DFT results

RbTlRe₂O₈ (I4̄) was studied in r²SCAN+rVV10, where its computed lowest direct bandgap equals 3.85 eV. NiSe (P6₃/mmc) (on the lattice of NiS) was studied in LDA, where its net magnetic moment μ equals 0.0 μB/atom. Within PBE, TaV₂N₃ (P6̄m2) (remark: doubtful) is found to have a density of electronic states g(E) within roughly 0.2 eV on either side of the Fermi level of 0.121 states/eV per atom. Rb₃TaO₄ (Pnma) was studied in r2SCAN, where its crystallographic density Dx equals 4.68 g/cm^3, its energy above the convex hull of competing phases equals -95 meV atom⁻¹ and its cohesive energy Ec equals 5.11 eV atom⁻¹. Within r²SCAN+rVV10, Pb4CdTe5 (R-3m) is found to have a crystallographic density Dx of 8.00 g/cm^3 and a cohesive energy Ec of 3.09 eV atom⁻¹. wurtzite HgS (P63mc) was studied in PBEsol, where its K0 equals 60 GPa. Experimentally, HgS (phase not stated) has a bulk modulus of 68.6 GPa. Within r²SCAN+rVV10, RbNaZrSe₃ (C2/c) is found to have a static dielectric constant ε0 of 11. Within r²SCAN+rVV10, Zn₂WTe₂Cl₄ (R3m) is found to have an atomic volume of 23 Å³/atom. Cs₂Mg₅Pb₃ (I4/mmm) was studied in r2SCAN, where its crystallographic density Dx equals 5.12 g/cm^3, its energy above the convex hull of competing phases equals -26 meV atom⁻¹, its cohesive energy Ec equals 2.08 eV atom⁻¹ and its DOS(EF) equals 0.37 per eV per atom. TiSi₃C₄ (P4̄m2) (-1% biaxial strain in the (001) plane) was studied in PBEsol, where its strain perpendicular to the (001) plane equals 0.799 %. Pt₂HgTe (P6̄m2) was studied in r²SCAN+rVV10, where its atomic volume equals 21 Å³/atom. Within r²SCAN+rVV10, pharmacolite (CaHAsO₄·2H₂O) is found to have an atomic volume of 10 Å³/atom. In experiments on it, the volume is 10.11 Å³/atom (diffraction). elpasolite Rb₂NaLuF₆ was studied in HSE06, where its computed lowest direct bandgap equals 8.65 eV. ordered Ge₀.₇₅Si₀.₂₅ (P4̄m2) (-1.5% biaxial strain in the (001) plane) was studied in r2SCAN, where its unit cell dimension a equals 3.908 Å, its lattice constant c equals 5.660 Å, its crystallographic density Dx equals 4.724 g/cm^3, its average distance from each atom to its closest neighbor equals 2.403 Å, its minimum first-shell distance around Ge equals 2.394 Å and its longest Ge bond length in the first coordination shell equals 2.432 Å. Within r²SCAN+U, Rb₂CaCrF₆ (I4₁md) is found to have an atomic volume of 16 Å³/atom. LiHg2InTe4 (I-42m) was studied in r²SCAN+rVV10, where its E_f equals -0.5 eV atom⁻¹. Within BEEF-vdW, CrB-type HfAl is found to have an atomic volume of 19 Å³/atom. fluorite CdF₂ (-1% uniaxial strain along [001]) was studied in HSE06@PBE, where its computed E_gap equals 5.2 eV. Measurements on unstrained CdF2 (Fm-3m) find a band gap of 8.0 eV (approximate value). CsSeCN (P4/nmm) (gap: HSE06) was studied in the Bethe-Salpeter equation (on r²SCAN's bands), where its lowest singlet exciton binding energy from the Bethe–Salpeter equation equals 1.849 eV, its first bright exciton energy above S1 equals 1089 meV and its E(S1) − E(T1) equals 628.7 meV. Within r2SCAN, HfN (Pm-3m) is found to have a net magnetic moment μ of 0.1 μB/atom. Cs₂NSe₆ (P1̄) was studied in HSE06, where its computed E_gap equals 1.7 eV. NiGa₂ (P3̄m1) was studied in PBEsol, where its minimum optical phonon frequency ω_min at the Γ point (imaginary modes negative) equals 82.76 cm-1. Eu₂OsH₆ (I4/mmm) was studied in r2SCAN, where its crystallographic density Dx equals 6.87 g/cm^3, its energy above the convex hull of competing phases equals 147 meV atom⁻¹, its cohesive energy Ec equals 3.47 eV atom⁻¹ and its DOS(EF) equals 0.08 per eV per atom. Within PBE, TiS (R3̄m) is found to have a G-modulus of 78 GPa and a tensile modulus of 194 GPa.